Simulation summary

Task: estimate the r2SCAN+U result for Na4CuPoO6 (C2/c).
Answer: V/N 12.3 A^3/atom

Task: estimate the r2SCAN meta-GGA result for Nb3WCr8 (P3m1).
Answer: V/N 13.6 A^3/atom

Task: estimate the r2SCAN meta-GGA result for VPd15Sn4 (P4/mmm).
Answer: V/N 15.7 A^3/atom

Q: What does r2SCAN meta-GGA give for HfZr2C3 (P-3m1)?
A: The V/N is 12.9 A^3/atom.

Task: estimate the r2SCAN meta-GGA result for PdScF6 (P-1).
Answer: V/N 13.5 A^3/atom

Q: What does WC give for wurtzite MgTe (P63mc) (-1.5% biaxial strain in the (0001) plane)?
A: The V/N is 32.8 A^3/atom.
In experiments on unstrained MgTe (P63mc), the volume is 32.42 Å³/atom (diffraction).

Q: What does MACE-MPA-0 (machine-learned potential) give for Nb2SiC (P63/mmc)?
A: The V/N is 14.0 A^3/atom.

Q: What does r2SCAN+rVV10 give for CsYbGeS3 (Cmcm)?
A: The V/N is 28.4 A^3/atom.